When alpha-MoB₂ is calculated with r2SCAN meta-GGA, the mean atomic volume is 9 A^3/atom. Experimentally, it has a volume of 8.36 Å³/atom (diffraction). When orthorhombic Hf₃Ta₂Ir₃ [Cmcm] is calculated with r2SCAN meta-GGA, the mean atomic volume is 19 A^3/atom. When LiSbS2 [R-3m] (-1% uniaxial strain along [11-20]) is calculated with DFT (PBEsol), the mean atomic volume is 20 A^3/atom. When monoclinic Bi₄Sb₂Te₉ [C2/m] is calculated with PBE+D3(BJ), the mean atomic volume is 33 A^3/atom. When trigonal NaPF₆ [P-31c] is calculated with r2SCAN meta-GGA, the mean atomic volume is 12 A^3/atom. In the lab, NaPF6 (Fm-3m) shows a volume of 13.79 Å³/atom (diffraction). We ran PET-OMAD-S (machine-learned potential) on Be2SeS [P-4m2] (3 + 3 superlattice) and found that its mean atomic volume is 15 A^3/atom. We ran r2SCAN meta-GGA on monoclinic K₄CaMo₂S₆ [C2] and found that its mean atomic volume is 27 A^3/atom. We ran BLYP on trigonal ScInGaN₃ [P3m1] (under biaxial strain of +2.25% in the (0001) plane) and found that its mean atomic volume is 13 A^3/atom. When monoclinic BiCdO₂I [Cc] is calculated with r²SCAN+rVV10, the mean atomic volume is 21 A^3/atom. We ran HSE06 hybrid DFT on rhombohedral KTl₃F₆ [R3] and found that its mean atomic volume is 21 A^3/atom. We ran DFT (PBEsol) on tetragonal BiTh₂N₂ [I4/mmm] and found that its mean atomic volume is 23 A^3/atom. When BiTh2N2 (I4/mmm) is measured, the volume is 22.62 Å³/atom (diffraction). When trigonal NaGaV₂Cl₆ [P312] is calculated with r²SCAN+U, the mean atomic volume is 24 A^3/atom. When K4BrCl3 [Pm-3m] is calculated with DFT (PBE), the mean atomic volume is 34 A^3/atom. We ran r2SCAN meta-GGA on orthorhombic YRe₂AlC [Cmcm] and found that its mean atomic volume is 16 A^3/atom. When rhombohedral MnCu [R-3m] is calculated with DFT (PBEsol) (remark: doubtful), the mean atomic volume is 11 A^3/atom. When Nb2SeS3 [P-3m1] is calculated with DFT (PBEsol), the mean atomic volume is 19 A^3/atom. When tetragonal Mn₂TlAsS [I4mm] is calculated with r2SCAN meta-GGA, the mean atomic volume is 23 A^3/atom. When orthorhombic LiPO₃ [Aem2] is calculated with HSE06 hybrid DFT, the mean atomic volume is 12 A^3/atom. Experiment gives LiPO3 (P21/c) a volume of 11.91 Å³/atom (diffraction). When K4ZnAs2 [R-3m] (at 0.5 GPa) is calculated with r2SCAN meta-GGA, the mean atomic volume is 35 A^3/atom. Experiment gives K4ZnAs2 (R-3m) at ambient pressure a volume of 36.67 Å³/atom (293 K, diffraction). When orthorhombic Ba₂Pt [Pnma] is calculated with r2SCAN meta-GGA, the mean atomic volume is 45 A^3/atom. When TiNbC [R3m] is calculated with r2SCAN meta-GGA, the mean atomic volume is 14 A^3/atom. We ran DFT (PBEsol) on tetragonal Ti₂RuCu [P4mm] and found that its mean atomic volume is 14 A^3/atom. We ran DFT (PBE) on hexagonal SiSn [P-6m2] and found that its mean atomic volume is 28 A^3/atom. When hexagonal MgB₂ (at 10 gigapascals) is calculated with WC, the mean atomic volume is 9 A^3/atom. In the lab, MgB2 (P6/mmm) at ambient pressure shows a volume of 9.68 Å³/atom (diffraction). We ran r2SCAN meta-GGA on tetragonal AgBaSeF [P4/nmm] and found that its mean atomic volume is 22 A^3/atom. When CuFeS2 [R3m] is calculated with r2SCAN meta-GGA, the mean atomic volume is 18 A^3/atom. When CuFeS2 (I-42d) is measured, the volume is 18.22 Å³/atom (diffraction). We ran DFT (PBE) on K2FeCl6 [Fm-3m] and found that its mean atomic volume is 27 A^3/atom. We ran r2SCAN meta-GGA on monoclinic ThCH [C2/m] (spin polarization neglected) and found that its mean atomic volume is 15 A^3/atom. We ran DFT (PBEsol) on trigonal B₂NP [P3m1] and found that its mean atomic volume is 9 A^3/atom. We ran r2SCAN meta-GGA on trigonal TaNbC [P3m1] and found that its mean atomic volume is 14 A^3/atom. We ran r2SCAN meta-GGA on tetragonal CsZnAsSe₄ [I-4] and found that its mean atomic volume is 33 A^3/atom. When LuBiO3 [R-3] is calculated with r²SCANh, the mean atomic volume is 17 A^3/atom.